- ilmenite MgSnO₃: r2SCAN meta-GGA α_e 1.36, stabilisation energy of the electron polaron 108 meV, electron polaron mass 0.41 m0, Fröhlich electron-phonon coupling parameter for holes 3.85, binding energy of the hole polaron 316 meV
- AgAsTeO6 [P-31c]: r2SCAN + SOC (remark: The undoped crystal's own electrons and holes change the coefficient by 10 μV/K or more up to 10¹⁸ per cm³ at 600 K and up to 10¹⁹ at 900 K, and the second set's often at heavier doping and lower temperature too. Those values, of which some even have their sign reversed, hang on the gap, and on giving electrons and holes the same relaxation time. r2SCAN usually makes a gap too narrow. HSE06 gives these bands a gap of 2.06 eV) σ_aa/τ at zero doping and T = 600 K 0.0057 ×10¹⁸ per Ω m s, σ_aa/τ at zero doping and T = 900 K 0.14 ×10¹⁸ per Ω m s, undoped electrical conductivity over relaxation time along the c axis at 600 K 0.0044 ×10¹⁸ per Ω m s, undoped electrical conductivity over relaxation time along the c axis at 900 K 0.10 ×10¹⁸ per Ω m s
- KTbMo₂O₈ [Pbcn, orthorhombic]: r2SCAN meta-GGA average volume per atom 15.6 A^3/atom [experiment: volume 15.33 Å³/atom (100 K, diffraction)]
- Ba₃Au₂Zn₂As₄ [P3̄m1, trigonal], +3% [11̄00] uniaxial strain: SevenNet-l3i5 (machine-learned potential) (remark: without LO-TO splitting) top zone-centre optical mode 172 cm-1
- V4W [R-3m]: GGA-PBEsol (remark: without LO-TO splitting) top zone-centre optical mode 268 cm-1
- Na2LiPdF6 [P21/c]: r2SCAN meta-GGA Pd local moment 0.61 Bohr magnetons
- BL Sr₂FeO₃Br: r2SCAN+rVV10 (remark: this method failed a lab check: normal stiffness) normal traction–separation stiffness 34.3 GPa/nm
- BaBi₂Se₄ [Cmcm, orthorhombic]: r2SCAN+rVV10 centre of gravity of the occupied Se 4p states with respect to the top of the valence band -1.81 eV
- CdGaPS [R3m, rhombohedral]: r2SCAN meta-GGA Ga–S nearest-neighbor distance 2.33 Å, Ga–P nearest-neighbor distance 2.39 Å, Cd–P nearest-neighbor distance 2.52 Å
- Ba₂MnPd₃Sb₄ [P4̄m2, tetragonal]: r2SCAN+rVV10 D(E_F) with spin-orbit interaction 0.38 per eV per atom
- Ca₂Al₂O₅ [Fmmm, orthorhombic], V_{Al} defect, 8g (0.32, 0, 0): r2SCAN with HSE06 band edges (3-/2-) defect level above the top of the valence band 2.02 eV, (3-/2-) defect level below the bottom of the conduction band 3.14 eV
- C₁₃H₂₀N₂O [P1̄, triclinic], V_{O} defect, in equilibrium with the competing phases the host would decompose into: r2SCAN+rVV10 with HSE06 band edges (remark: further charges may be stable) formation energy with the Fermi level at midgap 1.77 eV
- Ta₂PtTe₆ [C2/m, monoclinic]: r2SCAN+rVV10 bulk modulus B 38 GPa
- Ba₂Eu₃Cu₂Mn₂O₁₂ [I4/mmm, tetragonal]: r2SCAN+U maximum sphere-projected spin moment 6.15 Bohr magnetons
- MnFe₈ [I4/mmm, tetragonal]: r2SCAN meta-GGA density 7.79 g/cm3
- Ta3Ni2 [I4/mmm], (110) surface, 6.7 Å film: HSE06 hybrid DFT (remark: doubtful: it includes the strain energy of another functional's geometry) surface energy σ 2.71 J/m2
- FrBi(SeO₄)₂ [R3̄, rhombohedral]: r2SCAN meta-GGA mean Bader atomic volume of francium 42.1 Å³, mean Bader atomic volume of bismuth 17.9 Å³, mean Bader atomic volume of selenium 8.7 Å³, mean Bader atomic volume of oxygen 18.1 Å³
- Au2HfAl [Fm-3m]: GGA-PBEsol ΔE_f -0.54 eV/atom
- MgAg₂Ga [Fm3̄m, cubic]: r2SCAN meta-GGA real part of the relative permittivity at 633 nm 5.5, ε_2 at 633 nm 26
- SrCo₂(AsO₄)₂ [R3̄, rhombohedral], at a temperature of 300 K: r2SCAN+U phonon frequency below which 50% of the heat is carried 135 cm-1, phonon frequency below which 90% of the heat is carried 377 cm-1
- InAsSe [Pnma, orthorhombic]: QSGW QSGW direct band gap 1.52 eV
- RbSbB2O6 [Cc]: HSE06 hybrid DFT ε_inf 2.81, refractive index (RI) 1.68, birefringence 0.085, electronic zero-frequency reflectivity R(0) 0.064, electronic polarizability α_e 11.5 Å³ per formula unit
- BaLa2In2O7 [P42/mnm]: r2SCAN meta-GGA energy above the ground-state hull 0.0 meV per atom, cohesion energy 5.70 eV/atom, density 6.85 g/cm3
- Sc₃IrAl₃Ge₂ [P6̄2m, hexagonal]: r2SCAN meta-GGA (remark: metallic, and in good metals electrons carry most of the heat) electronic heat conductivity λ_e at 300 K by the Wiedemann–Franz–Lorenz law 17 W/mK, B/G ratio 1.36, longitudinal sound velocity 6.24 km s⁻¹, S-wave velocity V_S 3.80 km s⁻¹, mean sound velocity v_m 4.20 km s⁻¹, Θ_D 482 K, minimal lattice thermal conductivity (k_min) 1.1 W/mK